Calculations on NiCoO2 (space group Fd-3m, cubic) with PBE+U yield a volume of 9.8 Å³ per atom.
Calculations on beta-cobalt with PW91 yield a bulk elastic modulus of 230 GPa. In the lab, Co (Fm-3m) shows a bulk modulus of 182 GPa (300 K).
Calculations on Mn4Ni4PtCd (space group R-3m) with r2SCAN yield a volume of 13.4 Å³ per atom.
Calculations on LiYS2 (space group Cm, monoclinic) with HSE06 yield a calculated E_gap of 0.96 eV.
With vdW-DF2, we obtain for Na (sodium) (space group Im-3m, cubic) ((110) biaxial strain, ε = -0.5%) a density of states N(E) averaged over approximately EF ± 0.2 eV of 0.423 states/eV per atom, an average vF of 11.52 10⁵ m/s, an orientationally averaged unscreened plasma frequency of 6.275 eV, an orientationally averaged ρλ figure of merit of 13.77 10⁻¹⁶ Ω m², an E_strain of -0.004 meV/atom and a half-trace of the in-plane stress tensor (compression negative) of -0.044 GPa. Experimentally, unstrained Na (Im-3m) has a plasma energy of 5.91 eV (from optical plasma edge, core polarisation neglected).
With r2SCAN, we obtain for NaSnSi (space group P4/nmm, tetragonal) (remark: without LO-TO splitting) a maximum zone-center phonon frequency (no LO-TO splitting) of 253 cm^-1.
Calculations on HfNi4Pt (space group F-43m, cubic) with r2SCAN yield a density of 13.40 g cm⁻³, a crystal binding energy relative to isolated atoms of 5.63 eV per atom and an electronic DOS g(EF) of 0.63 per eV per atom.
With PBEsol+DMFT at 600 K, paramagnetic, we obtain for ZnV2O4 (space group Fd-3m) (double counting: following, kelvin: 600) a DMFT band gap in the paramagnetic phase of 0.4 eV, a largest PM-state long-lived site magnetic moment along one axis calculated with DMFT of 1.9 μB and a maximum DMFT instantaneous local moment √⟨m_z²⟩ of 2.14 μB.
With r2SCAN+U, we obtain for LiVP2O7 (lithium vanadium pyrophosphate) (space group P21, monoclinic) a bulk elastic modulus of 70 GPa.
With r2SCAN, we obtain for PbSO4 (lead(II) sulfate) (space group P3221, trigonal) an energy above the convex hull of competing phases of 25 meV/atom.
With GW (G₀W₀@PBE), we obtain for AlBAs2 (space group P-4m2, tetragonal) a calculated direct band gap of 1.281 eV.
With SevenNet-l3i5 (machine-learned potential), we obtain for Ga5AlN5Sb (space group Cm, monoclinic) an isotropic shear modulus μ (Hill approximation) of 25.76 GPa, a polycrystalline Young's modulus (Hill) of 66.52 GPa, a Hill-averaged Poisson ratio of 0.291, a polycrystalline P-wave velocity of 4.059 km/s, a shear sound speed (polycrystalline) of 2.203 km/s and a Debye temperature ΘD from the average sound velocity of 298.1 K.
Calculations on KTlTe3 (space group Imm2, orthorhombic) with r2SCAN yield a volume of 36.1 Å³ per atom.
With PBE, we obtain for La3RuI3 (space group P21/m, monoclinic) a density of 5.57 g cm⁻³, an energy above the convex hull of competing phases of -50 meV/atom, a crystal binding energy relative to isolated atoms of 4.46 eV per atom and an electronic DOS g(EF) of 0.14 per eV per atom.
Calculations on Li2SrSnS4 (space group I-42m, tetragonal) (gap: HSE06, wavelength: 589, thickness: 500) with PBE with spin-orbit coupling, by independent particles and with the shift to HSE06's gap, at 589 nm yield a refractive index at 589 nm including spin-orbit coupling (for photon energies below the direct gap) of 2.35 and a Δn at 589 nm (with SOC, for hν < direct Eg) of 0.055.
With PBEsol, we obtain for Zr2InN (space group P63/mmc) a phonon-limited resistivity along the most conductive direction at 300 K of 28.59 μΩ-cm, a maximum-to-minimum directional resistivity ratio of 1.00, a resistivity due to phonon scattering at 77 K, calculated with Ziman's formula of 3.62 μΩ-cm, a phonon-limited TCR at 300 K of 0.40 % per K, a τ_Drude(300 K) of 13.8 fs and a Drude plasma frequency ωp from PBEsol of 3.51 eV.
With PBE+D3(BJ), we obtain for a sheet of GeSSe (space group P21/m, monoclinic) (3 ML) a cleavage energy of 0.37 J m⁻².
Calculations on Ag2InGaS4 (space group I-4) with HSE06 yield a net magnetization of 0.00 μB/atom.
Calculations on SnIn2 (space group Fm-3m) with PBEsol yield a volume of 30.0 Å³ per atom.
Calculations on Rb3As (rubidium arsenide) (space group P63/mmc, hexagonal) with PBEsol yield an elastic stiffness constant C44 of 4.08 GPa, a Hill-averaged Poisson ratio of 0.320, a polycrystalline P-wave velocity of 2.381 km/s, a shear sound speed (polycrystalline) of 1.226 km/s and a Debye temperature ΘD from the average sound velocity of 117.7 K.
With r2SCAN+rVV10, we obtain for Sn3Ge2Br8 (space group P3m1, trigonal) a volume of 32.6 Å³ per atom.
Calculations on CuHfTaS5 (space group P21/m, monoclinic) with r2SCAN+rVV10 yield an enthalpy of formation of -1.21 eV per atom.
Calculations on K4MgTe3O12 (space group P1, triclinic) with r2SCAN yield a density of 4.11 g cm⁻³, an energy above the convex hull of competing phases of 33 meV/atom and a crystal binding energy relative to isolated atoms of 3.89 eV per atom.
Calculations on NaMg2MnTe4 (space group Pmn21, orthorhombic) with PBE yield a net magnetization of 0.50 μB/atom.